Calculated properties

Q: What does r²SCAN+D3(BJ) give for NaHClBr in Cm (+1.5% biaxial strain in the (100) plane)?
A: The static dielectric constant ε0 is 8.

Task: estimate the DFT (PBEsol) result for Mg₂SeTe in R3̄m.
Answer: static dielectric constant ε0 21

Task: estimate the DFT (r2SCAN) result for LiBC4N4 in P-43m.
Answer: static dielectric constant ε0 3

Task: estimate the r²SCAN+D4 result for BaSO4 in Pnma.
Answer: static dielectric constant ε0 10
As measured, BaSO4 (Pnma) has a static permittivity of 7.7 (barite, single crystal, principal axis 3).

Q: What does DFT (r2SCAN) give for Ba3GeS5 in P-43m?
A: The static dielectric constant ε0 is 10.

Task: estimate the DFT (r2SCAN) result for GaCa₂SbO₆ in P2₁/c.
Answer: static dielectric constant ε0 16

Task: estimate the r²SCAN and r²SCAN+rVV10 result for Bi₂Se₃ in P3̄m1.
Answer: static dielectric constant ε0 49
As measured, Bi2Se3 (rhombohedral tetradymite, R-3m) has a static permittivity of 113 (in the basal plane).

Task: estimate the r²SCAN+U+rVV10 and HSE06 result for Mn(H₂PO₄)₂·4H₂O in P1̄.
Answer: static dielectric constant ε0 5

Q: What does r²SCAN and r²SCAN+rVV10 give for vacancy-ordered double perovskite HfCs₂I₆?
A: The static dielectric constant ε0 is 7.

Task: estimate the r²SCAN and r²SCAN+rVV10 result for CaSr₂Ba₃Te₆ in C2/m.
Answer: static dielectric constant ε0 11

Q: What does DFT (PBEsol) give for ZrBaO₃ in I4/mcm?
A: The static dielectric constant ε0 is 54.
In experiments on ZrBaO3 (Pm-3m), the static permittivity is 43 (ceramic, at 1 MHz).

Task: estimate the r²SCAN and r²SCAN+rVV10 result for SrSb2F12 in P-1.
Answer: static dielectric constant ε0 6

Q: What does DFT (r2SCAN) give for ZrAsO₄ in Cm?
A: The static dielectric constant ε0 is 12.

Task: estimate the B3LYP result for CaGe₃Se₄ in R3m.
Answer: static dielectric constant ε0 29

Q: What does DFT (r2SCAN) give for AgCNH2S2 in I-42d?
A: The static dielectric constant ε0 is 9.

Q: What does r²SCAN and r²SCAN+rVV10 give for tribasic lead sulfate (Pb₄O₈SH₂)?
A: The static dielectric constant ε0 is 16.

Q: What does DFT (r2SCAN) give for SnTe₃O₈ in Ia3̄?
A: The static dielectric constant ε0 is 64.
When SnTe3O8 (Ia-3) is measured, the static permittivity is 32 (ceramic, at 4 GHz).

Q: What does DFT (PBEsol) give for SbInSe₃ in P2₁/m (in the unit cell of SbInS₃) (remark: doubtful)?
A: The static dielectric constant ε0 is 44.

Task: estimate the DFT (PBEsol) result for montebrasite (LiAlPO₅H).
Answer: static dielectric constant ε0 7

Q: What does r²SCAN and HSE06 give for NaGdGeO4 in Pnma?
A: The static dielectric constant ε0 is 9.

Q: What does DFT (r2SCAN) give for Zn₂Cd₃S₃Se₂ in R3m?
A: The static dielectric constant ε0 is 9.

Q: What does r²SCAN, with HSE06's ε∞ give for SrLaMgRuO6 in P21?
A: The static dielectric constant ε0 is 21.

Task: estimate the r²SCAN+D3(BJ) result for GaBiSO₆ in P312.
Answer: static dielectric constant ε0 35

Q: What does r²SCAN+U and PBEsol+U give for La4Ti5Si4O22 in C2/m?
A: The static dielectric constant ε0 is 24.

Q: What does DFT (PBEsol) give for cubic Sc₂O₃?
A: The static dielectric constant ε0 is 17.
When it is measured, the static permittivity is 14.

Task: estimate the DFT (PBEsol) result for BeHF in I2₁2₁2₁ (-3% equibiaxial strain in (100), other strain components zero).
Answer: static dielectric constant ε0 4

Task: estimate the PBEsol+U result for brannerite-type V₂MnO₆.
Answer: static dielectric constant ε0 22

Task: estimate the DFT (PBEsol) result for VAg₂PO₆ in C2/m (P = 6 GPa).
Answer: static dielectric constant ε0 16

Task: estimate the DFT (PBEsol) result for BiMgBaF in P4/nmm (+2% equibiaxial strain in (001), other strain components zero) (remark: doubtful).
Answer: static dielectric constant ε0 20

Q: What does DFT (PBEsol) give for RhKSe₂ in P3̄m1 (remark: doubtful)?
A: The static dielectric constant ε0 is 14.

Q: What does DFT (PBEsol) give for BaI2 in P-62m?
A: The static dielectric constant ε0 is 13.

Q: What does DFT (PBEsol) give for Mg₂BaS₃ in P3̄m1?
A: The static dielectric constant ε0 is 18.